Simulation summary

CrGeVO6 in P42nm; HSE; calculated E_g 2.05 eV
Ca3Sb2S4Te2 in R-3m, -0.75% biaxial strain in the (0001) plane; HSE06+D3(BJ); calculated E_g 1.48 eV
trigonal Cs3Ca2SnCl9 in P-3m1, #164; HSE; calculated E_g 4.67 eV
Ba2InSbSe5 in Cmc21, on the r2SCAN+rVV10 structure; QSGW with the vertex; calculated E_g 1.91 eV [expt.: optical gap = 1.92 eV (at an unstated temperature)]
rhombohedral NaGeBr3 in R3c, #161; HSE; calculated E_g 2.75 eV
monoclinic Mo6Fe3PtN2 in P21, #4; r²SCAN; calculated E_g 0.00 eV
CeGdO2Br2 in P4mm; HSE; calculated E_g 3.38 eV
Ca2AuP in R3m, on the lattice of Ba2AuP; PBE0; calculated E_g 2.25 eV
monoclinic NaLiPaS3 in P21/m, #11; HSE; calculated E_g 2.08 eV
SnCdS2 in P-3m1; rSCAN; calculated E_g 0.37 eV
double perovskite Sr2AlTaO6 in Fm-3m; DD-RSH-CAM with spin-orbit coupling; calculated E_g 6.48 eV
V2Se in P4/nmm; HSE; calculated E_g 0.00 eV
AgFeS2 in I-4; evGW@r2SCAN; calculated E_g 2.46 eV [expt.: AgFeS2 (I-42d): band gap = 0.88 eV (nanostructure, optical measurements on nanowire ensembles)]
tetragonal NiCoS2 in P-4m2, #115; HSE (remark: not the ground state); calculated E_g 0.00 eV
Cr2InGaO6 in Pm, on the lattice of Mo2InGaO6; PBEsol+DMFT; calculated E_g 0.92 eV
tetragonal Mo2Ag2Cu in I4mm, #107, P = 4 GPa; HSE12s+SOC; calculated E_g 0.00 eV
orthorhombic BaPtInSn2 in Imm2, #44; r2SCAN+D3(BJ)+SOC; calculated E_g 0.00 eV
cubic LuCu4Au in F-43m, #216; vdW-DF; calculated E_g 0.00 eV
triclinic C19H15N3O in P-1, #2; HSE; calculated E_g 3.94 eV
tetragonal CuHg2GaTe4 in I-42m, #121; HSE; calculated E_g 0.59 eV
Mg2In2IBr3Cl2 in Fmmm; HSE; calculated E_g 3.20 eV
monoclinic ZrCu3Ga in P21/m, #11; r²SCAN; calculated E_g 0.00 eV
orthorhombic Nb11Mo in Cmmm, #65; HSE; calculated E_g 0.00 eV
C15b Laves phase CaMgNi4; r2SCAN-L; calculated E_g 0.00 eV